Calculated properties

At the r²SCAN level, LaIr₂Si₂N (space group I4/mmm) shows a ΔEf of -1.26 eV per atom. According to GGA-PBEsol, L12 Fe₃Pt has a ΔEf of -0.04 eV per atom. According to SCAN, molybdenum sesquisulfide (Mo₂S₃) (space group P2₁/m) has a ΔEf of -0.79 eV per atom. In experiments on Mo2S3 (P21/m), the formation enthalpy is -427 kJ/mol (298 K). At the r²SCAN level, MoRu₃ (space group Imm2) shows a ΔEf of -0.02 eV per atom. According to DFT-LDA, KU₂Se₆ (space group Immm) (remark: doubtful: it includes the strain energy of another functional's geometry) has a ΔEf of -0.99 eV per atom. At the r2SCAN+U level, Sc₃MoO₆ (space group Ia3̄) shows a ΔEf of -3.45 eV per atom. At the r²SCAN level, GdZrCo4B4 (space group P4/mmm) shows a ΔEf of -0.53 eV per atom. At the BEEF-vdW level, ZrGeO4 (space group I41/a) shows a ΔEf of -2.52 eV per atom. At the GGA-PBEsol level, Ta₂TiN₃ (space group P6₃/mmc) shows a ΔEf of -1.29 eV per atom. According to r2SCAN+rVV10, SnF2 (space group P-3m1) has a ΔEf of -2.33 eV per atom. Experiment gives SnF2 (monoclinic, C2/c) a formation enthalpy of -649 kJ/mol. According to r2SCAN+rVV10, Pd5GeSb (space group P63) has a ΔEf of -0.46 eV per atom. According to SevenNet-0 (machine-learned potential), Rb₂LiIrO₆ (space group Fm3̄m) has a ΔEf of -0.98 eV per atom. At the optB88-vdW level, dicalcium nitride (Ca₂N) (space group R3̄m) shows a ΔEf of -0.97 eV per atom. At the r2SCAN+D3(BJ) level, In₃BP₄ (space group R3m) (remark: doubtful: it includes the strain energy of another functional's geometry) shows a ΔEf of -0.06 eV per atom. According to r2SCAN+rVV10, antimony arsenide (SbAs) (space group C2/m) has a ΔEf of 0.02 eV per atom. According to r²SCAN, Ba₂Sr₆Mg (space group Immm) has a ΔEf of 0.06 eV per atom. According to r²SCAN, TiFe₅Al₄ (space group P4/mmm) has a ΔEf of -0.20 eV per atom. According to HSE, K₂TaBiSe₆ (space group R3) (remark: doubtful: it includes the strain energy of another functional's geometry) has a ΔEf of -0.59 eV per atom. According to optB88-vdW, LiScRhSb (space group F4̄3m) has a ΔEf of -0.84 eV per atom. At the PET-OMat-S (machine-learned potential) level, SrLaPt₂As₂ (space group P3̄m1) shows a ΔEf of -1.17 eV per atom. According to r²SCAN, ScRu₂Ge₂ (space group P4/nmm) has a ΔEf of -0.44 eV per atom. According to PET-OMat-S (machine-learned potential), Mn₄Fe₂GaSn (space group Pmmm) has a ΔEf of 0.02 eV per atom. According to r2SCAN+U, SrCa₃Mn₃TiO₁₂ (space group Amm2) has a ΔEf of -2.73 eV per atom. According to r2SCAN+rVV10, Cs₃Rb₂CuSb₂ (space group R3̄m) has a ΔEf of -0.48 eV per atom. At the GGA-PBEsol level, Ag₇TaO₆ (space group R3) shows a ΔEf of -0.65 eV per atom. At the r²SCAN level, ScCoAl₄ (space group Pmma) shows a ΔEf of -0.46 eV per atom. According to GGA-PBE, orthorhombic strontium plumbate (space group Pnma) has a ΔEf of -1.71 eV per atom. In experiments on it, the formation enthalpy is -949.4 kJ/mol, or -1.968 eV/atom (powder, 298.15 K, isoperibol solution calorimetry in 6M HCl). According to r²SCAN, PdAg2S (space group Cmcm) has a ΔEf of -0.20 eV per atom. At the r²SCAN level, Ba₂Pt₆AlGe (space group C2/m) shows a ΔEf of -0.81 eV per atom. At the r²SCAN level, Ag₂CdIn (space group Pmm2) shows a ΔEf of -0.05 eV per atom. According to HSE, Ta2WAl (space group P4/mmm) (remark: doubtful: it includes the strain energy of another functional's geometry) has a ΔEf of -0.18 eV per atom. At the r²SCAN level, YV₂Fe₁₀ (space group Immm) shows a ΔEf of -0.02 eV per atom.